Computed values

Experimentally, PdO (tetragonal, P42/mmc) at ambient pressure has a linear thermal expansion coefficient of 7.7 10⁻⁶/K (along c, 293 to 1023 K) and a linear thermal expansion coefficient of 6.7 10⁻⁶/K (along a, 293 to 1023 K).
Task: estimate the DFT-PBEsol result for palladinite (PdO) (at 5 GPa) (remark: doubtful).
Answer: mean linear thermal expansion coefficient at 300 K 4.458 10⁻⁶/K, thermal expansion coefficient across the c axis at 300 K 3.902 10⁻⁶/K and thermal expansion coefficient along the c axis at 300 K 5.570 10⁻⁶/K

Task: estimate the DFT-PBEsol result for zincblende Si₀.₅Ge₀.₅ in F4̄3m, no. 216 (remark: doubtful).
Answer: mean linear thermal expansion coefficient at 300 K 4.241 10⁻⁶/K

In experiments on AlSb (F-43m) at ambient pressure, the Grüneisen parameter is 0.6 (high-temperature value, thermal expansion). In experiments on AlSb (cubic, F-43m) at ambient pressure, the linear thermal expansion coefficient is 4 10⁻⁶/K.
Q: What does DFT-PBEsol give for AlSb in F-43m (at 6 GPa) (remark: doubtful)?
A: The mean linear thermal expansion coefficient at 300 K is -0.771 10⁻⁶/K and the mean Grüneisen parameter at 300 K is -0.132.

Measurements on HgS (F-43m) find a linear thermal expansion coefficient of 7.7 10⁻⁶/K (zincblende, 300 K).
Q: What does DFT-PBEsol give for beta-HgS in F-43m (remark: doubtful)?
A: The mean linear thermal expansion coefficient at 300 K is 2.466 10⁻⁶/K.

As measured, KI (Fm-3m) at ambient pressure has a linear thermal expansion coefficient of 40 10⁻⁶/K (300 K) and a Grüneisen parameter of 1.63 (298.15 K, thermodynamic).
Q: What does DFT-PBEsol give for KI in Fm-3m (at 1 GPa) (remark: doubtful)?
A: The mean linear thermal expansion coefficient at 300 K is 29.34 10⁻⁶/K and the mean Grüneisen parameter at 300 K is 1.478.

In experiments on RbI (Fm-3m) at ambient pressure, the Grüneisen parameter is 1.51 (300 K). In experiments on RbI (NaCl type, Fm-3m) at ambient pressure, the linear thermal expansion coefficient is 40.7 10⁻⁶/K.
Task: estimate the DFT-PBEsol result for rocksalt RbI in Fm3̄m, no. 225 (at 2 GPa) (remark: doubtful).
Answer: mean linear thermal expansion coefficient at 300 K 20.56 10⁻⁶/K and mean Grüneisen parameter at 300 K 1.327

As measured, RbBr (Fm-3m) at ambient pressure has a Grüneisen parameter of 1.47 (300 K). As measured, RbBr (NaCl type, Fm-3m) at ambient pressure has a linear thermal expansion coefficient of 38 10⁻⁶/K.
Q: What does DFT-PBEsol give for rocksalt RbBr in Fm3̄m, no. 225 (at 1.5 GPa) (remark: doubtful)?
A: The mean linear thermal expansion coefficient at 300 K is 24.35 10⁻⁶/K and the mean Grüneisen parameter at 300 K is 1.406.

Experimentally, BaO (Fm-3m) at ambient pressure has a linear thermal expansion coefficient of 17.8 10⁻⁶/K (mean). Experimentally, BaO (rock salt, Fm-3m) at ambient pressure has a Grüneisen parameter of 1.598 (296 K).
Task: estimate the DFT-PBEsol result for NaCl-type BaO (at 6 GPa) (remark: doubtful).
Answer: mean linear thermal expansion coefficient at 300 K 7.136 10⁻⁶/K and mean Grüneisen parameter at 300 K 1.124

In experiments on Rb (Im-3m) at ambient pressure, the Grüneisen parameter is 1.26 (295 K, from the measured piston-displacement P-V-T equation of state). In experiments on Rb (bcc, Im-3m) at ambient pressure, the linear thermal expansion coefficient is 90 10⁻⁶/K (298 K).
Q: What does DFT (LDA) give for Rb in Im3̄m, no. 229 (at 6 GPa) (remark: doubtful)?
A: The mean linear thermal expansion coefficient at 300 K is 2.359 10⁻⁶/K and the mean Grüneisen parameter at 300 K is 0.140.

Experimentally, PbS (Fm-3m) has a linear thermal expansion coefficient of 20 10⁻⁶/K (rock-salt, 300 K).
Q: What does DFT (LDA) give for B1 PbS (remark: doubtful)?
A: The mean linear thermal expansion coefficient at 300 K is 17.76 10⁻⁶/K.

When BeO (P63mc) is measured, the linear thermal expansion coefficient is 7.6 10⁻⁶/K (ceramic, 298 to 423 K) and the Grüneisen parameter is 1.19 (298 K).
Task: estimate the DFT-PBEsol result for BeO in P42/mnm (remark: doubtful).
Answer: mean linear thermal expansion coefficient at 300 K 4.292 10⁻⁶/K and mean Grüneisen parameter at 300 K 0.859

Q: What does DFT-PBEsol give for ordered Cd₀.₅Hg₀.₅S in P4̄m2, no. 115 (remark: doubtful)?
A: The mean linear thermal expansion coefficient at 300 K is 3.012 10⁻⁶/K.

When ZnS (F-43m) at ambient pressure is measured, the linear thermal expansion coefficient is 7 10⁻⁶/K (300 K, multispectral grade).
Task: estimate the DFT-PBEsol result for zincblende ZnS (at 5 GPa) (remark: doubtful).
Answer: mean linear thermal expansion coefficient at 300 K 3.711 10⁻⁶/K

As measured, Al1 Cu1 Te2 (I-42d) has a linear thermal expansion coefficient of 9.13 10⁻⁶/K (chalcopyrite, powder, 298 K, average over directions, (2a+c)/3, X-ray diffraction).
Q: What does DFT-PBEsol give for Al1 Cu1 Te2 in I4̄2d, no. 122 (remark: doubtful: differences from other cells or methods may come from unequal k-meshes, smearings or other settings)?
A: The mean linear thermal expansion coefficient at 300 K is 6.812 10⁻⁶/K and the mean Grüneisen parameter at 300 K is 0.811.

As measured, CsF (Fm-3m) at ambient pressure has a linear thermal expansion coefficient of 32 10⁻⁶/K (298 K). As measured, CsF (NaCl structure, Fm-3m) at ambient pressure has a Grüneisen parameter of 1.49 (298 K, thermal expansion data).
Q: What does DFT-PBEsol give for rocksalt CsF (at 3 GPa) (remark: doubtful)?
A: The mean linear thermal expansion coefficient at 300 K is 18.40 10⁻⁶/K and the mean Grüneisen parameter at 300 K is 1.370.